Calculated properties

GeP₂S₆ (R3), electrons / HSE06 + SOC / S at carrier concentration 1e+18 cm⁻³ and T = 600 K: -595 μV K⁻¹ / S at carrier concentration 1e+19 cm⁻³ and T = 600 K: -402 μV K⁻¹ / S at carrier concentration 1e+20 cm⁻³ and T = 600 K: -243 μV K⁻¹ / S at carrier concentration 1e+21 cm⁻³ and T = 600 K: -116 μV K⁻¹
RuCoSr₃O₆ (C2/c) / r2SCAN+U / bulk modulus B0: 114 GPa
Fe₅K₁₇O₁₆ (Cm) / r2SCAN+U / electron effective mass m* along a direction tilted 10° from the reciprocal axis a*: 0.54 m0 / effective mass mn* for electrons 10° away from the c axis: 0.55 m0 / electron effective mass along the b axis: 0.63 m0
Ga₄Ta₂Sc (I4/mmm) / r2SCAN / basal-plane ρe-ph at 300 K: 33.38 μΩ-cm / phonon-limited resistivity along the c axis at 300 K: 24.83 μΩ-cm / electron-phonon coupling constant λ: 0.347 / electron mean free path λ (300 K): 6.809 nm
PdMg₂O₄ (Cmmm), at 600 K / r2SCAN / single-grain lattice thermal conductivity κl (a axis, 100 nm grain): 5.3 W m⁻¹ K⁻¹ / lattice thermal conductivity along the b axis within a single 100 nm grain: 4.1 W m⁻¹ K⁻¹ / κL ∥ c (within one 100 nm grain): 17 W m⁻¹ K⁻¹
FeCuY₂O₅ (Pmn2₁), start: r²SCAN / G0W0 from r2SCAN / r2SCAN+G0W0 band gap: 2.19 eV / minimum direct quasiparticle gap within a single spin channel (G_0W_0, r²SCAN starting point): 2.21 eV / CBM spin splitting (G0W0, r²SCAN starting point): 0.00 eV / VBM spin splitting from G0W0 with an r2SCAN starting point: 0.00 eV
ScOCl (Pmmn) / r2SCAN+rVV10 / 3d orbital population per Sc atom (occupied states): 1.2 / barycentre of the filled part of the Sc 3d band referenced to the valence band edge Ev: -2.23 eV / 2p orbital population per O atom (occupied states): 5.0 / barycentre of the filled part of the O 2p band referenced to the valence band edge Ev: -2.14 eV / 3p orbital population per Cl atom (occupied states): 5.4 / barycentre of the filled part of the Cl 3p band referenced to the valence band edge Ev: -1.02 eV
ScIrGe (Pnma) / r2SCAN / 3d orbital population per Sc atom (occupied states): 1.9 / mean energy of the filled scandium 3d states measured from the Fermi level: -2.36 eV / 5d orbital population per Ir atom (occupied states): 8.1 / mean energy of the filled iridium 5d states measured from the Fermi level: -3.17 eV / 4s orbital population per Ge atom (occupied states): 1.4 / mean energy of the filled germanium 4s states measured from the Fermi level: -9.72 eV
Nb₂CoMg₂O₈ (C2/c) / r2SCAN+U / bulk modulus B0: 153 GPa
Rb2YPuO6 (Fm-3m) / r2SCAN / energy above the convex hull: 0.0 meV per atom / atomisation energy per atom: 5.30 eV atom⁻¹ / ρ_calc: 6.33 g cm⁻³ / DFT+SOC formation energy: -2.777 eV atom⁻¹
DySBr (Pmmn), electrons / r2SCAN + SOC / S at carrier concentration 1e+18 cm⁻³ and T = 900 K: -770 μV K⁻¹ / S at carrier concentration 1e+19 cm⁻³ and T = 900 K: -572 μV K⁻¹ / S at carrier concentration 1e+20 cm⁻³ and T = 900 K: -377 μV K⁻¹ / S at carrier concentration 1e+21 cm⁻³ and T = 900 K: -194 μV K⁻¹
Al₂Cu₄HfSr (P6̄m2) / r2SCAN+SOC / ΔEf: -0.24 eV atom⁻¹
ZnS (I4/m) / PET-OMAD-S (machine-learned potential) / atomic volume: 22.9 Å³/atom; vs measured: ZnS (P63mc): volume 19.81 Å³/atom (diffraction)
Co(0001)/MgO(110) (rock salt type) interface / r2SCAN+rVV10 with HSE06 band edges / electron barrier height: 2.95 eV
Rh₂FeMg (P4/mmm) / r2SCAN + SOC / spin part of the magnetisation: 0.93 T
MgCu2-type Pt₂Ba / OFR2 / atomic volume: 20.7 Å³/atom
OsCaSrH₆ (F4̄3m) / PBEsol / electron effective mass: 0.70 m0
RbAg2Br6 (C2/m) / r2SCAN+rVV10 / Drude plasma energy ħΩ_p: 1.91 eV / RMS Fermi velocity: 4.00 ×10⁵ m/s / ρλ: 54.9 ×10⁻¹⁶ Ω m² / ωp,min: 0.05 eV / max. plasma freq.: 3.28 eV / ρλ along the most favorable axis: 18.6 ×10⁻¹⁶ Ω m²
RuCu₂Ba₃O₉ (P3̄m1), at 300 K / r2SCAN / frequency below which phonons contribute 50% of κL in 100 nm grains: 75 1/cm / frequency below which phonons contribute 90% of κL in 100 nm grains: 326 1/cm
TiHfS₄ (C2/m), holes / r2SCAN + SOC (remark: The undoped crystal's own electrons and holes change the coefficient by 10 μV/K or more up to 10¹⁸ per cm³ at 600 K and up to 10¹⁹ at 900 K, and the second set's often at heavier doping and lower temperature too. Those values hang on the gap, and on giving electrons and holes the same relaxation time. r2SCAN usually makes a gap too narrow. HSE06 gives these bands a gap of 1.09 eV) / maximum S²σ/τ at 300 K: 15 ×10¹⁰ W/(m K² s) / maximum S²σ/τ at 600 K: 40 ×10¹⁰ W/(m K² s) / maximum S²σ/τ at 900 K: 69 ×10¹⁰ W/(m K² s)
MnNiAs4 (P2/m) / r2SCAN (remark: metallic, and in good metals electrons carry most of the heat) / ratio of bulk modulus to shear modulus: 1.53 / longitudinal wave speed cL: 4.81 km s⁻¹ / shear-wave speed cs: 2.84 km s⁻¹ / average sound speed v_avg: 3.15 km s⁻¹ / Debye temp.: 363 K / κ_min: 0.88 W m⁻¹ K⁻¹
(Ta₂O₅)₀.₆₉₆(SiO₂)₀.₂₆₁(Nb₂O₅)₀.₀₄₃ glass / r2SCAN with HSE06's shift (remark: a learned potential made the glass) / calculated E_Tauc: 4.725 eV / refractive index at a wavelength of 633 nm: 1.996
BiHgSrNa (F4̄3m) / mBJ / electron effective mass: 0.22 m0
Al₄Hf₃C₆ (R3̄m) / r2SCAN / E_form of the lowest-energy stoichiometric antisite pair: 2.89 eV
chalcopyrite SnZnP₂ (I4̄2d) / r2SCAN / atomic volume: 22.6 Å³/atom
TiCu₂Li₂S₄ (I4̄2m), (001) surface plane, 16.8 Å film / r2SCAN / surface electron affinity χ: 2.05 eV
BaLaAgSe2S (Cmcm), F on Se's site, in the growth that favours it most / r2SCAN+rVV10 with HSE06 band edges (remark: further charges may be stable) / formation energy with the Fermi level at midgap: 1.66 eV
Ag₂Pt (P3̄m1) / r2SCAN / density of states at the Fermi energy: 0.35 per eV per atom
film of cubic Li(100) on cubic NdCd(100) / r2SCAN+rVV10 / work per unit area to separate the interface into two free surfaces: 1.48 J/m^2 / shortest interatomic distance across the interface: 2.61 Å / V_CPD: -0.942 eV
CrAsSe₄ (C2/m) / r2SCAN+rVV10 / bulk modulus B0: 36 GPa
MgGeAs2 (I-42d), Mg vacancy / HSE06 / E_ZPL (electron capture, initial charge -1): 0.96 eV / lattice relaxation energy for electron capture by the -1 charge state: 0.23 eV / mean phonon energy ħω for electron capture at q = -1: 21 meV / lower-bound estimate of the Huang–Rhys parameter S for electron trapping in charge state -1: 11.0 / classical barrier for nonradiative electron capture in the -1 charge state: 0.56 eV / PL peak position for radiative electron capture by the -1 charge state: 0.72 eV
MoFe2Pt5 (Pbam) / r2SCAN / atomic volume: 14.7 Å³/atom